Computed values

## trigonal C4Si2VW (#156), same cell size and shape as NbWSi2C4
HSE results
electronic DOS in a window of about ±0.2 eV centered on the Fermi energy: 0.232 states/eV per atom

## tetragonal barium nickel rhodium silicide Ba2NiRhSi2 (#115)
r2SCAN+rVV10 results
free-carrier plasma frequency: 2.85 eV
RMS Fermi velocity: 4.36 ×10⁵ m/s
interconnect figure of merit ρλ: 27.3 ×10⁻¹⁶ Ω m²
minimum plasma energy ħω_p: 1.64 eV
maximum plasma frequency: 3.29 eV
best-axis ρλ: 20.4 ×10⁻¹⁶ Ω m²

## beta-TiCl3 (P63/mcm)
r2SCAN+U+rVV10 results
cell volume per atom: 24.5 Å³/atom
experiment: volume = 24.77 Å³/atom (diffraction)

## monoclinic titanium vanadium oxide TiVO4 (#5)
r2SCAN+U results
shortest V–O bond length: 1.77 angstrom
shortest Ti–O bond length: 1.87 angstrom

## monoclinic iron thiochromite (FeCr2S4) (#12), (001)-plane biaxial strain: -0.8%
HSE results
cell volume per atom: 13.2 Å³/atom
experiment: unstrained FeCr2S4 (Fd-3m): volume = 17.85 Å³/atom (diffraction)

## α-aluminum(III) oxide (#167), C_Al-Ti_Al associate
HSE results
remark: C_Al–Ti_Al(-3) has rearranged away from the named sites
metastable (3-/2-) triple acceptor level above the valence band: 5.75 eV
metastable (3-/2-) triple acceptor level below the conduction band: 2.35 eV

## tetragonal Hf-Mo-Ag compound Hf2MoAg (#123)
r2SCAN+SOC results
cell volume per atom: 18.9 Å³/atom

## orthorhombic yttrium magnesium oxide YMgO (#64)
r²SCAN results
V_zz(Y): 4.56 ×10²¹ V/m²
electric field gradient asymmetry η at the yttrium nucleus: 0.07
V_zz(Mg): -0.41 ×10²¹ V/m²
electric field gradient asymmetry η at the magnesium nucleus: 0.21
Mg quadrupolar coupling constant C_Q (absolute value): 1.97 MHz
frequency of the uppermost Mg NQR line: 0.585 MHz

## monoclinic scandium orthoniobate (ScNbO4) (#12)
r²SCAN results
static ε_r: 21.5

## Zn3WN4 (Pmn21)
r2SCAN+D4 results
heat of formation: -0.46 eV atom⁻¹

## hexagonal molybdenum dinitride (MoN2) (#194)
r²SCAN results
CBM effective mass: 1.20 mₑ

## triclinic Bi2Rh
r2SCAN+rVV10 results
interband ε_2 at 0.5 eV: 46
interband ε_2 at 0.75 eV: 41
interband ε_2 at 1 eV: 36
interband ε_2 at 1.25 eV: 35
interband ε_2 at 1.5 eV: 29
interband ε_2 at 2 eV: 21

## AlxGa1−xAs (x = 0.4375)/Zn0.8125Cd0.125Mg0.0625S0.125Se0.875, coherently strained to (110)-oriented Ge
HSE06 + spin-orbit coupling results
VBO (Al0.4375Ga0.5625As − Zn0.8125Cd0.125Mg0.0625S0.125Se0.875): 0.824 eV
calculated bandgap of Al0.4375Ga0.5625As: 1.923 eV
calculated bandgap of Zn0.8125Cd0.125Mg0.0625S0.125Se0.875: 2.280 eV

## TiN (P-6m2)
r²SCAN results
net magnetization: 0.38 μB per atom

## LiCu3 (Pm-3m)
SevenNet-l3i5 (machine-learned potential) results
Hill-averaged shear modulus G_H: 36.22 GPa
Hill-averaged Young's modulus: 97.35 GPa
elastic constant C11: 128.2 GPa
elastic constant C12: 91.83 GPa
elastic constant C44: 57.26 GPa
Poisson's ratio from the Hill-averaged bulk and shear moduli: 0.344

## orthorhombic iridium boride Ir3B2 (#43)
r²SCAN results
shortest Ir–B bond length: 2.12 angstrom